| Crystal | Symmetry | System | Method | Result | experiment |
|---|---|---|---|---|---|
| intermetallic Sr₈NiSn | C2 | - | r2SCAN | net magnetic moment μ 0.00 μB per atom | - |
| potassium gold phosphide (K₃Au₃P₂) | R3̄m | temperature: 600, carriers: holes, doping: 19 | strained cells' stresses (r²SCAN+rVV10) | longitudinal modulus used as AMSET input 45 GPa | - |
| HfSiC₂ | P4̄m2 | - | rSCAN | E_form -0.10 eV per atom | - |
| intermetallic TaNb₂MoCo₂ | Fmm2 | - | r2SCAN | density 10.74 g/cm³; signed distance to the hull of all other phases (positive above) 82 meV atom⁻¹; atomization energy per atom 6.06 eV per atom; N(EF) 0.83 per eV per atom | - |
| strontium gold oxide (Sr₃Au₂O₆) | Pmmm | - | an optimally tuned hybrid (PBE-based) | optimally tuned short-range exact-exchange fraction 22.6 %; quadratic spread of the Wannier function used to tune the functional 1.16 Å² | - |
| intermetallic ZrTiNi₂Sn₂ | P4̄m2 | - | PBEsol | electron band mass 0.62 m_0 | - |
| Al₂InPAs₂ | I4̄m2 | +1.5% biaxial (001) strain at constant perpendicular cell length | r2SCAN | electron band mass 0.13 m_0 | - |
| cesium nickel tungsten chloride (CsNiWCl₆) | Pmma | double counting: following, kelvin: 600 | PBEsol+DMFT at 600 K, paramagnetic | charge gap of the paramagnetic DMFT solution 0.0 eV; DMFT mass enhancement 1.0; DMFT Sommerfeld coefficient per mole of formula units 3.7 mJ/(mol K²); largest long-time local moment (z component, paramagnetic DMFT) 1.9 Bohr magnetons; maximum instantaneous local moment along a single axis (DMFT) 1.91 Bohr magnetons | - |
| BaPt2Cd4 | P42/mnm | - | PBEsol, Reuss's bound at 300 K | BR (300 K, PBEsol) 76.4 GPa | - |
| intermetallic Ta₂Re₃ | R3̄m | - | PET-OMat-S (machine-learned potential) | G_Hill 129.9 GPa; modulus of elasticity (Hill average) 337.5 GPa; elastic tensor component C11 455.4 GPa; elastic tensor component C12 201.8 GPa; elastic tensor component C13 191.0 GPa; elastic tensor component C33 443.6 GPa | - |
| titanium vanadium boride (TiV₂B₂) | Pmc2₁ | - | r2SCAN | bulk modulus B0 237 GPa | - |
| demicheleite-(Cl) (bismuth sulfochloride) | - | - | r²SCAN+rVV10 | density 5.95 g/cm³; signed distance to the hull of all other phases (positive above) -36 meV atom⁻¹; atomization energy per atom 3.14 eV per atom | density = 6.04 g/cm³ (298 K, X-ray) |
| intermetallic Rh₃Co₂Al₅ (100) surface | C2/m | thickness t = 18.0 Å | PBE | nearest-neighbor distance averaged over all atoms 2.490 Å; vertical distance between the film's topmost and bottommost nuclei 16.75 Å; minimum atomic pair distance r_min 2.424 Å | - |
| scandium indium gallium nitride (Sc₂InGaN₄) | Cmmm | - | PET-OMat-S (machine-learned potential) | E_form -0.86 eV per atom | - |
| wurtzite BeO | P63mc | - | r²SCAN+rVV10 | density 3.05 g/cm³; atomization energy per atom 6.39 eV per atom | density = 3.01 g/cm³ (wurtzite, X-ray density), cohesive energy = 282.8 kcal/mol |
| Mg₄Sb₂O₉ | P3̄c1 | - | HSE06 | theoretical band gap 4.82 eV | - |
| zirconium titanium nitride (Zr₃TiN₄) | R3̄m | - | PBEsol with the coupling to phonons | Sommerfeld coefficient 11.08 mJ/(mol K²) | - |
| intermetallic TiFe₃ | Pm3̄m | - | r2SCAN | largest local moment 2.49 Bohr magnetons; saturation magnetization 1.35 T; spin polarization ratio at the Fermi energy (absolute value) 93 % | - |
| lithium calcium chloride (LiCaCl₃) | R3̄c | - | r²SCAN+rVV10 | average volume per atom 24.7 Å^3/atom | - |
| manganese iron oxide (Mn₃Fe₃O₈) | R3̄m | transition: Curie | r²SCAN linear response, Monte Carlo | TC (linear response) 801 K | - |
| L12 Cu₃Pt | - | under biaxial strain of +1.5% in the (111) plane | SevenNet-l3i5 (machine-learned potential) | strain energy per atom 5.164 meV atom⁻¹; mean in-plane stress σ∥ (positive = tensile) 4.116 GPa | - |
| alpha-magnesium antimonide | - | under an applied pressure of 3 GPa | PET-OMAD-S (machine-learned potential) | G_Hill 23.94 GPa; modulus of elasticity (Hill average) 62.95 GPa; elastic tensor component C11 88.85 GPa; elastic tensor component C12 49.15 GPa; elastic tensor component C13 35.50 GPa; elastic tensor component C33 91.60 GPa | Mg3Sb2 (P-3m1) at ambient pressure: shear modulus = 15.7 GPa (resonant ultrasound spectroscopy), Young's modulus = 41 GPa (approximate value) |
| sodium calcium oxide (Na₂CaO₂) | Pbcn | - | r2SCAN | average volume per atom 15.2 Å^3/atom | - |
| barium palladium germanide (Ba₅Pd₆Ge₆) | Im3̄m | - | a learned potential, quasi-harmonic to first order, on a structure that the potential relaxed and DFT didn't | linear thermal expansion coefficient αc at 300 K calculated with a machine learning interatomic potential 13.7 ppm/K | - |